Simulation summary

Task: estimate the Boltzmann equation in PET-MAD, on a structure that the potential relaxed and DFT didn't result for N2SiZn (Pna21) (temperature: 300).
Answer: average phonon thermal conductivity at 300 K from Boltzmann transport with an ML potential 50.05 W/m·K, lattice thermal conductivity along the most conductive direction at 300 K from the Boltzmann transport equation with a machine-learned potential 50.68 W/m·K, smallest principal value of the MLIP-based BTE lattice thermal conductivity tensor at 300 K 48.96 W/m·K, κ_L,max/κ_L,min at 300 K (MLIP, BTE) 1.04, directionally averaged lattice thermal conductivity κ_L of the isotopically pure crystal at 300 K from the phonon BTE with an ML potential 51.92 W/m·K and mean ratio of phonon linewidth to phonon frequency at 300 K from the Boltzmann equation with MLIP force constants 0.77 %

Task: estimate the HSE06 hybrid DFT result for Ni2SnZr2 (Cmmm).
Answer: lowest Γ-point phonon frequency excluding acoustic modes (imaginary reported as negative) 91.69 cm⁻¹

Q: What does r2SCAN+U give for CaMn2F6 (P42/mnm)?
A: The square root of the per-axis mean-square displacement (MSD) of Ca at 0 K is 0.050 Å, the square root of the per-axis mean-square displacement (MSD) of Mn at 0 K is 0.046 Å and the square root of the per-axis mean-square displacement (MSD) of F at 0 K is 0.069 Å.

Q: What does r2SCAN+rVV10 give for BaS3Zr (C2/m)?
A: The bulk modulus B_0 is 46 GPa.

Task: estimate the r2SCAN meta-GGA result for Fe7AlB6 (Pmma).
Answer: total magnetic moment per atom 1.01 μ_B/atom

Task: estimate the r2SCAN+rVV10 result for GeSSe3Zr (Cmc21).
Answer: average second-order on-site IFC of Zr atoms 223 N/m, average second-order on-site IFC of Ge atoms 158 N/m, average second-order on-site IFC of Se atoms 129 N/m and average second-order on-site IFC of S atoms 137 N/m

Q: What does PBE0 give for CsO12Se2Ta3 (P-3m1) (at the r2SCAN geometry)?
A: The computed E_gap is 4.94 eV.

Task: estimate the r2SCAN meta-GGA result for AgO6TeTi (C2/c) (evaluated at temperature T = 600 K).
Answer: median v_g of heat-carrying phonons along the κ_max direction 2.0 km/s and τ_median of heat carriers along the axis of largest κ 5.4 ps

Task: estimate the Boltzmann equation in r2SCAN+U result for CrLu2O7Sb (C2/c) (temperature: 300) (remark: without scattering by spins).
Answer: isotropically averaged lattice contribution to the thermal conductivity at 300 K (DFT+U, r2SCAN functional) 2.42 W/m·K, smallest principal value of the lattice thermal conductivity tensor at 300 K from the Boltzmann transport equation with r²SCAN+U 2.30 W/m·K and lattice thermal conductivity anisotropy κ_max/κ_min at 300 K (r2SCAN+U, BTE) 1.15

Q: What does HSE06 hybrid DFT give for a (110)-oriented surface of CuHfPd (I4mm) (slab thickness = 9.5 Å) (remark: doubtful: it includes the strain energy of another functional's geometry)?
A: The surface formation energy is 1.68 J/m2.

Q: What does r2SCAN+rVV10 give for a GaSb(110) (F-43m)/AgGaTe2(110) (I-42d) junction?
A: The interfacial separation energy per unit area is 1.02 J/m2, the distance between the closest film and substrate atoms is 2.64 Å and the interface dipole Δ is -0.09 eV.

Task: estimate the r2SCAN meta-GGA result for SrGeO2S (Cmcm).
Answer: number of 4s electrons per germanium atom in filled states 0.7, occupied Ge 4s band centre relative to the VBM -8.14 eV, number of 4p electrons per germanium atom in filled states 1.2, occupied Ge 4p band centre relative to the VBM -5.04 eV, number of 2p electrons per oxygen atom in filled states 5.1 and occupied O 2p band centre relative to the VBM -3.09 eV

Q: What does r2SCAN meta-GGA give for F6PdSn (P-31c)?
A: The average vibrational frequency of the palladium atoms is 159 cm⁻¹, the average vibrational frequency of the tin atoms is 217 cm⁻¹ and the average vibrational frequency of the fluorine atoms is 304 cm⁻¹.

Q: What does PET-OMat-S (machine-learned potential) give for wurtzite SZn?
A: The cell volume per atom is 20.2 A^3/atom.
As measured, SZn (P63mc) has a volume of 19.81 Å³/atom (diffraction).

Q: What does r2SCAN+rVV10 give for an AlB2(0001) (P6/mmm)/MgPdF6(01-12) (R-3) junction?
A: The shortest nearest-neighbor distance across the interface is 1.67 Å.

Task: estimate the r2SCAN meta-GGA result for AsCuF7Sr (P63mc).
Answer: volumetric mass density 3.80 g/cm³, signed distance to the hull of all other phases (positive above) 229 meV atom⁻¹ and cohesive energy 3.98 eV per atom

Task: estimate the r2SCAN + spin-orbit coupling result for Ga4GeSb2Te (I-42m) (remark: The undoped crystal's own electrons and holes change the coefficient by 10 μV/K or more up to 10¹⁸ per cm³ at 600 K and up to 10¹⁹ at 900 K, and the second set's often at heavier doping and lower temperature too. Those values, of which some even have their sign reversed, hang on the gap, and on giving electrons and holes the same relaxation time. r2SCAN usually makes a gap too narrow. HSE06 gives these bands a gap of 0.74 eV).
Answer: undoped thermopower at 300 K with ∇T along a -336 μV K⁻¹, undoped thermopower at 600 K with ∇T along a -205 μV K⁻¹, undoped thermopower at 900 K with ∇T along a -158 μV K⁻¹, c-axis Seebeck coefficient α_c (undoped, T = 300 K) -338 μV K⁻¹, c-axis Seebeck coefficient α_c (undoped, T = 600 K) -170 μV K⁻¹ and c-axis Seebeck coefficient α_c (undoped, T = 900 K) -119 μV K⁻¹

Task: estimate the r2SCAN+U result for CuMn5(PO4)4 (P21).
Answer: n-type DOS effective mass 7.1 m_0, effective density of states at the conduction band edge at 300 K 4.8e+20 cm⁻³, energy separation to the next conduction band of the same spin 3.01 eV, effective mass (holes) 5.0 m_0, valence band DOS mass 4.5 m_0 and N_v at 300 K 2.4e+20 cm⁻³

Q: What does HSE06 + spin-orbit coupling give for conduction-band electrons in CdIn4P4Se (R3m)?
A: The thermoelectric power (TEP) at 300 K with doping of 1e+18 per cubic centimetre is -195 μV K⁻¹ and the thermoelectric power (TEP) at 300 K with doping of 1e+19 per cubic centimetre is -63 μV K⁻¹.

Task: estimate the r2SCAN + spin-orbit coupling result for p-type transport in Mg2OSe (Pmmn).
Answer: highest power factor normalised by the relaxation time at 300 K 22 ×10¹⁰ W/(m K² s), highest power factor normalised by the relaxation time at 600 K 38 ×10¹⁰ W/(m K² s) and highest power factor normalised by the relaxation time at 900 K 49 ×10¹⁰ W/(m K² s)

Task: estimate the GGA-PBEsol result for Co2MgNi2Sc (Imm2).
Answer: heat of formation -0.30 eV per atom

Q: What does HSE06, on the structure from r2SCANh, of the electrons alone, at long wavelengths give for CaGeO3 wollastonite (P-1)?
A: The HSE06 refractive index is 1.679 and the HSE06 birefringence is 0.025.

Task: estimate the r2SCAN+U result for LaScNpO6 (P-31c).
Answer: valence band edge splitting ΔE_v between spin channels 0.17 eV and spin splitting between the conduction band edges 0.13 eV

Task: estimate the GGA-PBEsol result for Co2Si (P63/mmc) (remark: without LO-TO splitting).
Answer: highest optical phonon frequency at Γ 430 cm⁻¹